Reported measurements

formula	cell volume (measured) [Å³]
ZrCu5 (F-43m, 24 atoms per cell)	324.2
Ce3Si11Pt23 (Fm-3m, 296 atoms per cell, diffraction)	4773
CH2O (P212121, Z = 12, diffraction)	432.1
CsH5I2O6F4 (P21/c, Z = 2, 296 K, diffraction)	491.8
Ti3InN (perovskite, Pm-3m, Z = 1)	73.56
ZnIn2S4 (spinel, Fd-3m, 56 atoms per cell, prepared at 40 kbar and 670 K, quenched)	1188
Dy3Ga5O12 (Ia-3d, 160 atoms per cell, 300 K, diffraction)	1864
ScPdBi (half-Heusler (MgAgAs type), F-43m, 12 atoms per cell, single crystal, X-ray diffraction)	265.8
RbZnH2Se2ClO6 (P2/c, Z = 2, 293 K, diffraction)	413.3
TmGa2Pd (Cmcm, 16 atoms per cell, diffraction)	285.6
Li2Lu3Ge3 (Cmcm, 32 atoms per cell, diffraction)	582.7
VP2O7 (P-1, Z = 2, 293 K, diffraction)	272.2
CoSe (P4/nmm, 4 atoms per cell, 298 K, powder X-ray diffraction)	73.64
Sr4Ti3O10 (Ruddlesden-Popper, I4/mmm, 34 atoms per cell)	427.4
Na2H14C4S4O9 (Pc, 66 atoms per cell, 150 K, diffraction)	699.6
BaFeSi4O10 (P21212, 32 atoms per cell, diffraction)	436
CeN (Fm-3m, 8 atoms per cell, pure and stoichiometric)	126.4
Mg3Al2(SiO4)3 (pyrope garnet, Ia-3d, Z = 8)	1533
Sr3Ge2O4Se3 (trigonal, R3m, hexagonal axes, Z = 3)	767.7
Cu2FeGeS4 (briartite, stannite type, I-42m, Z = 2)	298.6
BaFMgAs (LaOAgS-type (1111) tetragonal, P4/nmm, Z = 2, 293 K, powder XRD)	184.5
AgC2O5N2H5 (P21/c, Z = 4, 293 K, diffraction)	579.5
Fe2O3 (hematite, R-3c, hexagonal axes, Z = 6, powder, hydrothermal, annealed at 673 K, 36 nm crystallites, 0.35% water loss, X-ray diffraction)	302.6
MgFe2O4 (spinel, Fd-3m, Z = 8, inverse spinel)	590.4
SnRh (P213, Z = 4, diffraction)	135.2
CeIrAl4Si2 (P4/mmm, 8 atoms per cell, single crystal, 295 K, single-crystal X-ray diffraction)	144
Pr2O2Se (hexagonal La2O3 type, P-3m1, 5 atoms per cell)	97.86
Ag5P(S2Cl)2 (Amm2, 24 atoms per cell, single crystal, 296 K, single-crystal X-ray diffraction)	523.6
CoH8SO8 (P21/c, 72 atoms per cell, diffraction)	639
LaS (NaCl type, Fm-3m, 8 atoms per cell)	201.2
La2Zn5Pb (Cmcm, Z = 4, 200 K, diffraction)	703.4
Cs3Bi (BiF3 type, Fm-3m, Z = 4)	807